{"compound": "NaCeSiS₄", "space_group": "No. 11", "method": "r²SCAN", "cell volume per atom [Å³ per atom]": 24}
{"compound": "PtAg₂In", "space_group": "No. 119", "method": "AM05", "cell volume per atom [Å³ per atom]": 17}
{"compound": "RbTlF₂", "space_group": "No. 38", "system": "m/n superlattice, m = 3, n = 3", "method": "r²SCAN+rVV10", "cell volume per atom [Å³ per atom]": 21}
{"compound": "NiRh4Ir", "space_group": "Cmc21", "method": "r²SCAN", "cell volume per atom [Å³ per atom]": 13}
{"compound": "4H-SnS₂", "space_group": "No. 186", "method": "rev-vdW-DF2", "cell volume per atom [Å³ per atom]": 23}
{"compound": "WC-type MoN", "method": "LDA", "cell volume per atom [Å³ per atom]": 10, "experiment": "MoN (P63mc): volume = 10.01 Å³/atom (diffraction)"}
{"compound": "La₃Ru₂Pd₂Ge₄", "space_group": "No. 71", "method": "r²SCAN", "cell volume per atom [Å³ per atom]": 21}
{"compound": "Ni₂Cu₃", "space_group": "No. 71", "system": "+1% (100) biaxial strain", "method": "r²SCAN", "remark": "doubtful", "cell volume per atom [Å³ per atom]": 11}
{"compound": "LuIn3C6N12", "space_group": "R3", "method": "HSE06", "cell volume per atom [Å³ per atom]": 14}
{"compound": "Ni2SiO4", "space_group": "Fd-3m", "method": "r²SCAN", "cell volume per atom [Å³ per atom]": 9, "experiment": "volume = 9.30 Å³/atom (296 K, diffraction)"}
{"compound": "NaAuNpTe₃", "space_group": "No. 63", "method": "r²SCAN+rVV10", "cell volume per atom [Å³ per atom]": 30}
{"compound": "Zn6STe5", "space_group": "P3m1", "system": "-3% biaxial strain in the (10-10) plane", "method": "PBEsol", "cell volume per atom [Å³ per atom]": 26}
{"compound": "Sc₆CO₂N₃", "space_group": "No. 12", "method": "r²SCAN", "cell volume per atom [Å³ per atom]": 11}
{"compound": "Sc₂AgZn", "space_group": "No. 63", "method": "HISS", "cell volume per atom [Å³ per atom]": 20}
{"compound": "Sc₃Sn₄B", "space_group": "No. 2", "method": "r²SCAN", "cell volume per atom [Å³ per atom]": 21}
{"compound": "BiTe₂", "space_group": "No. 166", "method": "rev-vdW-DF2", "cell volume per atom [Å³ per atom]": 34}
{"compound": "ZnIr₂Se₄", "space_group": "No. 227", "method": "r²SCAN", "cell volume per atom [Å³ per atom]": 21}
{"compound": "CuGe2SiSbTe", "space_group": "P3m1", "method": "r²SCAN+rVV10", "cell volume per atom [Å³ per atom]": 25}
{"compound": "K₂SrCd₂S₄", "space_group": "No. 12", "method": "r²SCAN+SOC", "cell volume per atom [Å³ per atom]": 28}
{"compound": "GaAl4As5", "space_group": "I-4m2", "method": "PET-OMAD-S+D3(BJ) (machine-learned potential)", "cell volume per atom [Å³ per atom]": 22}
{"compound": "TiTaMn₄", "space_group": "No. 216", "method": "r²SCAN", "cell volume per atom [Å³ per atom]": 14}
{"compound": "Gd2Te5", "space_group": "Cmcm", "method": "r²SCAN+rVV10", "cell volume per atom [Å³ per atom]": 30}
{"compound": "In2TeSeH2", "space_group": "P-6m2", "method": "PET-OMat-S (machine-learned potential)", "cell volume per atom [Å³ per atom]": 19}
{"compound": "Ti₄NbC₄", "space_group": "No. 87", "method": "r²SCAN", "cell volume per atom [Å³ per atom]": 11}